DFT results

With HSE06, we obtain for half-Heusler GePtTi (#216) (uniaxial [001] strain of +2%, laterally clamped) a computed band gap of 1.6 eV. Calculations on FeGaRh2 (#123) with r2SCAN yield a zz component of the Rh electric-field-gradient tensor in its principal axis system of 1.13 ×10²¹ V/m², an EFG asymmetry parameter η at the Rh site of 0.91, a zz component of the Fe electric-field-gradient tensor in its principal axis system of 1.54 ×10²¹ V/m², an EFG asymmetry parameter η at the Fe site of 0.00, a zz component of the Ga electric-field-gradient tensor in its principal axis system of 2.15 ×10²¹ V/m² and an EFG asymmetry parameter η at the Ga site of 0.00. Calculations on Hf3CS3 (P21/m) with r2SCAN yield an average net Bader charge per Hf atom of 1.99 e, an average net Bader charge per C atom of -2.29 e and an average net Bader charge per S atom of -1.22 e. Calculations on Y on Ge's site next to interstitial H in α-quartz GeO2 (P3121) with HSE06 yield a net spin moment at charge +1 of 1 μB and a net spin moment at charge 0 of 0 μB. With MS-B86bl, we obtain for AlCuNi2 (#123) a V/N of 11 A^3/atom. With r²SCAN+rVV10, we obtain for Al2Mg2SSe4 (#164) (T = 300 K) a lattice thermal conductivity κL in the a direction of 7.7 W m-1 K-1, a b-direction phonon thermal conductivity kph of 7.7 W m-1 K-1 and a lattice thermal conductivity along the c axis of 0.92 W m-1 K-1. With r2SCAN, we obtain for EuGe3Mg3 (#63) an E_f of -0.5 eV/atom. Calculations on glassy Si0.36C0.37H0.27 (ρ = 2.465 g/cm³) with r²SCAN+rVV10 (remark: a learned potential made the glass) yield a modulus of elasticity in tension of 211 GPa, a mean bond distance of 1.898 angstrom, an E_form of 0.0355 eV/atom and a pressure of -1.5 GPa. Calculations on MgNi9Sb2 (#123) with r2SCAN (remark: metallic, and in good metals electrons carry most of the heat) yield a Pugh ratio (K/G) of 2.03, a longitudinal sound velocity vL of 5.65 km s⁻¹, a shear wave velocity of 3.08 km s⁻¹, a mean sound speed of 3.44 km s⁻¹, a characteristic Debye temperature Θ of 444 K and a lower limit of lattice thermal conductivity of 1.2 W m-1 K-1. With r2SCAN, we obtain for the (11-20) face of CoNi3 (#187) (thickness t = 6.1 Å) a work function of 4.4 eV. With PBEsol, we obtain for CuLiNi4 (#10) a net magnetization of 0.3 μ_B/atom. Calculations on Br3Cs7O2 (#139) with r²SCAN+rVV10 yield an E_f of -1.6 eV/atom. With HSE06+D3, we obtain for C10H10Br2O2 (Cc) a V/N of 11 A^3/atom. In experiments on it, the volume is 11.84 Å³/atom (295 K, diffraction). Calculations on F at the S position in AgNbRb2S4 (#70) with r²SCAN+rVV10 with HSE06 band edges yield a (+/0) thermodynamic transition level above the valence band edge of 1.76 eV, a (+/0) thermodynamic transition level below the conduction band edge of 1.37 eV, a (0/-) thermodynamic transition level above the valence band edge of 2.66 eV and a (0/-) thermodynamic transition level below the conduction band edge of 0.47 eV. With r²SCAN+rVV10 shifted to the HSE06 gap, we obtain for AgF6P (#166) an ordinary refractive index at 589 nm of 1.49 and a refractive index along the c axis at 589 nm of 1.50. Calculations on FeNbO8Sr4 (#65) (T = 300 K) with r²SCAN+U yield a cutoff frequency for 50% of the phonon heat transport of 137 cm-1 and a cutoff frequency for 90% of the phonon heat transport of 371 cm-1. Calculations on Al2Cu3 (#166) with r2SCAN yield a real part of the relative permittivity at 633 nm of -1.7 and an Im(ε) at 633 nm of 32. Calculations on Ca2NiO8Ta2 (#15) with HSE06 yield a highest Ni on-site moment magnitude within atom-centered spheres of 1.74 μB. Calculations on In8IrSr2 (#123) with r2SCAN yield an ε″ (interband, 3 eV) of 7.1 and an ε″ (interband, 5 eV) of 4.9. Calculations on Ir6Li3Mo2Sc (#71) with r²SCAN+rVV10 yield a B0 of 221 GPa. Calculations on Au2InPd (#216) with LAK yield a V/N of 19 A^3/atom. Calculations on CeNiO6U (#163) with r²SCAN+U yield an E_f of -2.9 eV/atom. Calculations on ZnSnAsP (I212121) with PBEsol, with HSE06's band energies yield a percentage of n-type resistivity due to acoustic-phonon scattering, rounded to the nearest 5% of 5 %, an electron transport relaxation time τe of 480 fs, an electron mobility μe along the most favorable axis, from full electron–phonon matrix elements of 11000 cm²/Vs, an n-type Seebeck coefficient magnitude predicted by that model for 10¹⁸ carriers/cm³ of 140 μV K⁻¹, a conduction-band density-of-states mass from the HSE06 band structure of 0.08 m_0 and a product of the electron mobility and the 3/2 power of the relative DOS effective mass of 220 cm²/Vs. Calculations on AgCoIrF6 (P-31c) with r²SCAN+U yield a splitting between the top valence band and the next same-spin band of 0.00 eV.